{"compound": "Cs2PdRh2S4", "space_group": "Fmmm", "method": "r2SCAN+rVV10", "V/N [Å³ per atom]": 25.4}
{"compound": "Ba2Ag2Bi2SeS5", "space_group": "Pm", "method": "MACE-MPA-0+D3(BJ) (machine-learned potential)", "V/N [Å³ per atom]": 26.2}
{"compound": "monoclinic KNaZr2O6", "space_group": "No. 8", "method": "LDA", "V/N [Å³ per atom]": 13.5}
{"compound": "hexagonal MoWS4", "space_group": "No. 187", "method": "PET-OMAD-S+D3(BJ) (machine-learned potential)", "V/N [Å³ per atom]": 16.4}
{"compound": "tetragonal titanium disulphide", "space_group": "No. 136", "experiment": "TiS2 (C2/m): volume = 39.12 Å³/atom (diffraction)", "method": "HISS", "V/N [Å³ per atom]": 19.3}
{"compound": "monoclinic Na2Sr3PuO6", "space_group": "No. 12", "method": "r2SCAN", "V/N [Å³ per atom]": 15.5}
{"compound": "monoclinic MoBr2Cl2", "space_group": "No. 12", "method": "r2SCAN+U+rVV10", "V/N [Å³ per atom]": 26.8}
{"compound": "rhombohedral In2TeSe", "space_group": "No. 160", "method": "r2SCAN", "V/N [Å³ per atom]": 34.1}